DFT results

r²SCAN predicts that cubic cesium protactinium oxide (CsPaO3) [Pm-3m] has a calculated density of 7.87 g/cm^3, an energy relative to the most stable decomposition products of -152 meV per atom and a cohesion energy of 6.41 eV/atom.
r²SCAN predicts that cubic C1 N3 Ti4 [Pm-3m] has an E_f of -1.73 eV/atom.
r2SCAN+rVV10 gives rhombohedral C2 K1 N3 [R3] a calculated density of 2.28 g/cm^3, an energy relative to the most stable decomposition products of 40 meV per atom and a cohesion energy of 5.37 eV/atom.
r2SCAN+U+rVV10 predicts that rhombohedral molybdenum chloride (MoCl3) [R-3c] has a calculated density of 3.73 g/cm^3. When MoCl3 (α, C2/m) is measured, the density is 3.74 g/cm³.
r²SCAN gives Sr3Bi2Co2O9 [Imm2] a calculated density of 6.55 g/cm^3, an energy relative to the most stable decomposition products of 84 meV per atom, a cohesion energy of 4.75 eV/atom and a DOS at the Fermi level of 0.18 per eV per atom.
PET-OMat-S (machine-learned potential) gives cubic diamond (C) (uniaxial strain ε = +0.8% along [001]) an average volume per atom of 5.7 Å^3/atom. Experimentally, unstrained C (Fd-3m) has a volume of 5.67 Å³/atom (293 K, diffraction).
r²SCAN gives GdMg6Rh3 [P6/mmm] a calculated density of 5.34 g/cm^3, an energy relative to the most stable decomposition products of 124 meV per atom, a cohesion energy of 3.39 eV/atom and a DOS at the Fermi level of 0.40 per eV per atom.
r2SCAN+rVV10 gives wurtzite CdSe [P63mc] (-1% biaxial strain in the (0001) plane) a calculated bandgap energy of 1.07 eV. Measurements on unstrained CdSe (P63mc) find a band gap of 1.7 eV (300 K).
HSE gives monoclinic Cl1 O4 Sb3 [P2/c] a calculated bandgap energy of 3.81 eV.
GGA-PBE predicts that monoclinic manganese sulfide (Mn2S7) [C2] has a calculated density of 2.25 g/cm^3, an energy relative to the most stable decomposition products of 26 meV per atom and a cohesion energy of 3.61 eV/atom.
r²SCAN predicts that hexagonal GdAuSn intermetallic [P6_3mc] has an average volume per atom of 23.9 Å^3/atom.
r2SCAN+rVV10 with independent particles and HSE06's gap, at 589 nm gives B2S3 [P-6c2] a birefringence at 589 nm (if below the direct band gap) of 0.751 and a refractive index at 589 nm (for photon energies below the direct gap) of 2.31.
GGA-PBE predicts that Lu4O5S [P2/m] has a calculated density of 8.93 g/cm^3, an energy relative to the most stable decomposition products of 79 meV per atom and a cohesion energy of 6.77 eV/atom.
GGA-PBE predicts that hexagonal barium rhenium hydride (BaReH9) [P6_3/mmc] has a static εr of 12.3.
BEEF-vdW, on RPBE's structures predicts that the (001) facet of orthorhombic Ni2RuZnGa2 intermetallic [Amm2] has an E_ads(H) from BEEF-vdW of -0.29 eV, a BEEF-vdW-computed energy of adsorption for CH3 of 0.79 eV and a BEEF-vdW adsorption energy of H relative to that of CH3 of -1.08 eV.
r²SCAN gives orthorhombic zinc vanadium nitride (Zn2VN3) [Cmc2_1] a net magnetic moment μ of 0.00 μB per atom.